DFT results

Compound & Space group & Case & Functional & Remark & Result & experiment \\
\hline
Ni2CuAl3 & Cmmm & P = 5 GPa & HSE06 & - & average DOS within approximately ±0.2 eV of the Fermi level 0.204 states/eV per atom & - \\
ZnInGeAs3 & Cm & - & PBEsol & - & average DOS within approximately ±0.2 eV of the Fermi level 0.040 states/eV per atom & - \\
TaSiGe & P3112 & -0.8% uniaxial strain parallel to [0001] & MS-PBEl & - & average DOS within approximately ±0.2 eV of the Fermi level 0.340 states/eV per atom & - \\
LuCoIrGe2 & I-4m2 & biaxially strained by +1.5% in the (001) plane & HSE06 & - & average DOS within approximately ±0.2 eV of the Fermi level 0.224 states/eV per atom; energy difference ΔE with respect to the unstrained lattice 6.208 meV per atom; mean in-plane stress (negative in compression) 4.015 GPa & - \\
(001) YZr2N3 surface & I4/mmm & film thickness 20.9 Å & r2SCAN+D3(BJ) & - & average DOS within approximately ±0.2 eV of the Fermi level 0.223 states/eV per atom & - \\
Ta2Mo & Fmmm & - & HISS & - & average DOS within approximately ±0.2 eV of the Fermi level 0.709 states/eV per atom; mean Fermi velocity ⟨vF⟩ 6.614 10⁵ m/s & - \\
BaZnAg3 & I4mm & - & r2SCAN+SOC & - & average DOS within approximately ±0.2 eV of the Fermi level 0.385 states/eV per atom & - \\
Pt2CuAu & I4/mmm & - & LDA & - & average DOS within approximately ±0.2 eV of the Fermi level 0.887 states/eV per atom; mean Fermi velocity ⟨vF⟩ 3.746 10⁵ m/s & - \\
β-MoB & Cmcm & - & LAK & - & average DOS within approximately ±0.2 eV of the Fermi level 0.428 states/eV per atom; mean Fermi velocity ⟨vF⟩ 6.011 10⁵ m/s & - \\
In4AlPBi4 & Imm2 & same cell size and shape as In4AlPSb4 & PBEsol & - & average DOS within approximately ±0.2 eV of the Fermi level 0.085 states/eV per atom & - \\
(110) Mg4Pd5Au surface & P4/mmm & film thickness 9.1 Å & PBEsol & doubtful & average DOS within approximately ±0.2 eV of the Fermi level 0.356 states/eV per atom & - \\
CaCdSi & P4/nmm & same cell size and shape as CaMgSi & r2SCAN & - & average DOS within approximately ±0.2 eV of the Fermi level 0.177 states/eV per atom; direction-averaged Drude plasma frequency 1.714 eV; Drude plasma frequency for light polarized in the basal plane 1.934 eV; free-carrier plasma energy in the c direction 1.154 eV; bulk resistivity × MFP, directional mean 67.87 10⁻¹⁶ Ω m²; in-plane ρλ product 57.91 10⁻¹⁶ Ω m² & - \\
RbAuS & P-6m2 & same cell size and shape as RbAgS & r2SCAN & - & average DOS within approximately ±0.2 eV of the Fermi level 0.062 states/eV per atom & - \\
MnFe3Co2 & Cmmm & - & HSEsol & - & average DOS within approximately ±0.2 eV of the Fermi level 0.219 states/eV per atom; spin polarization near the Fermi level -11.88 %; maximum spin magnetic moment on a single atom 3.656 μB & - \\
χ-WCo3 & - & biaxially strained by +1.2% in the (0001) plane & HSE06 & - & average DOS within approximately ±0.2 eV of the Fermi level 0.331 states/eV per atom; spin polarization near the Fermi level 6.68 %; maximum spin magnetic moment on a single atom 1.217 μB & - \\
CaCdGe & P4/nmm & same cell size and shape as CaMgGe & AM05 & - & average DOS within approximately ±0.2 eV of the Fermi level 0.213 states/eV per atom & - \\
MoNiCu & P-6m2 & - & LDA & - & average DOS within approximately ±0.2 eV of the Fermi level 0.405 states/eV per atom; mean Fermi velocity ⟨vF⟩ 4.399 10⁵ m/s & - \\
CuAl2-type Ta2Ni & - & - & LDA & - & average DOS within approximately ±0.2 eV of the Fermi level 1.028 states/eV per atom & - \\
SnSTe & P21/m & - & LAK & - & average DOS within approximately ±0.2 eV of the Fermi level 0.140 states/eV per atom & - \\
AgCu2SbTe4 & I-42m & - & r2SCAN+SOC & - & average DOS within approximately ±0.2 eV of the Fermi level 0.160 states/eV per atom & - \\
HfSn3Zr4O2 & Fmmm & - & mBEEF & - & average DOS within approximately ±0.2 eV of the Fermi level 0.481 states/eV per atom & - \\
Pt7Ni2 & P-31m & biaxially strained by +2.4% in the (11-20) plane & EV93 & - & average DOS within approximately ±0.2 eV of the Fermi level 1.429 states/eV per atom; spin polarization near the Fermi level -47.50 %; maximum spin magnetic moment on a single atom 1.013 μB & - \\
Y4ScP5 & I4/m & - & WC & - & average DOS within approximately ±0.2 eV of the Fermi level 0.117 states/eV per atom & - \\
Pt5Ni & Cmmm & - & BEEF-vdW & - & average DOS within approximately ±0.2 eV of the Fermi level 1.685 states/eV per atom; spin polarization near the Fermi level -34.53 %; maximum spin magnetic moment on a single atom 0.834 μB & - \\
ScGe3 & P63/mmc & - & PBEsol+SOC & doubtful & average DOS within approximately ±0.2 eV of the Fermi level 0.531 states/eV per atom & - \\
MoS3 (molybdenum(VI) sulfide) & Imma & biaxially strained by -2% in the (001) plane & r2SCAN+SOC & - & average DOS within approximately ±0.2 eV of the Fermi level 0.708 states/eV per atom; energy difference ΔE with respect to the unstrained lattice 8.659 meV per atom; mean in-plane stress (negative in compression) -3.419 GPa & - \\
LaMnPdSb2 & P4/nmm & - & TASK & - & average DOS within approximately ±0.2 eV of the Fermi level 0.279 states/eV per atom; spin polarization near the Fermi level 53.20 %; maximum spin magnetic moment on a single atom 4.017 μB & - \\
Nb2Mo3 & I4/mmm & - & N12 & - & average DOS within approximately ±0.2 eV of the Fermi level 0.548 states/eV per atom & - \\
W2NbIr & P42/mmc & same cell size and shape as Ta2NbIr & optB88-vdW & - & average DOS within approximately ±0.2 eV of the Fermi level 1.255 states/eV per atom & - \\
UCu2Si2 & I4/mmm & - & HSE06 & - & average DOS within approximately ±0.2 eV of the Fermi level 0.295 states/eV per atom; spin polarization near the Fermi level 46.69 %; maximum spin magnetic moment on a single atom 2.463 μB & ordered moment = 2 μB (for U, neutron powder diffraction) \\
CaCu2O3 & Cmmm & - & r2SCAN-L & - & average DOS within approximately ±0.2 eV of the Fermi level 0.351 states/eV per atom & - \\
Cu6InGe & P4/mmm & - & rMS-RPBEl & - & average DOS within approximately ±0.2 eV of the Fermi level 0.292 states/eV per atom & - \\